First-principles data

Within r²SCAN+rVV10, thallium cadmium selenide (Tl2CdSe4) in I-4, #82 is found to have a calculated electronic band gap of 0.48 eV. In the lab, it shows a band gap of 0.84 eV (thiogallate type). Within vdW-DF3-opt2, cubic cadmium monosulfide in F-43m, #216 is found to have a B_0 of 58 GPa. Experiment gives CdS (P63mc) a bulk modulus of 62 GPa. manganese cobalt arsenide (MnCo2As2) in R3m, #160 was studied in r²SCAN+rVV10, where its net magnetic moment μ equals 1.08 μB per atom. C13H9ClCu2N4 in P-1, #2 was studied in r²SCAN+rVV10, where its ρ_calc equals 2.08 g cm⁻³. Within r²SCAN+rVV10, WSb2F in P1, #1 is found to have a formation energy from the elements of -0.79 eV per atom. Va_Se in ordered Cd0.5Zn0.5Se in R3m, #160 (site 3a at 0 0 0.62, in the growth that favours it most) was studied in r²SCAN+rVV10 with HSE06 band edges, where its ΔE_f(q = +2) with the Fermi energy at the VBM equals -0.13 eV, its ΔE_f(q = +1) with the Fermi energy at the VBM equals 0.73 eV, its ΔE_f(q = 0) with the Fermi energy at the VBM equals 0.75 eV and its ΔE_f(q = -1) with the Fermi energy at the VBM equals 3.32 eV. Va_Sn in magnesium tin oxide (MgSn2O5) in Cmcm, #63 (in the growth that favours it most) was studied in r²SCAN with HSE06 band edges (remark: further charges may be stable), where its defect formation energy with E_F halfway between the VBM and CBM equals 6.66 eV. The Cl_O-Mg_Cu complex in red copper oxide (Cu2O) in Pn-3m, #224 was studied in HSE06 hybrid DFT (remark: Cl_O–Mg_Cu can rearrange into a lower defect), where its pair binding energy (Cl_O[+1] + Mg_Cu[+1] ⇌ (Cl_O-Mg_Cu)[+2], isolated defects minus complex) equals -0.19 eV and its pair binding energy (Cl_O[0] + Mg_Cu[+1] ⇌ (Cl_O-Mg_Cu)[+1], isolated defects minus complex) equals 0.50 eV.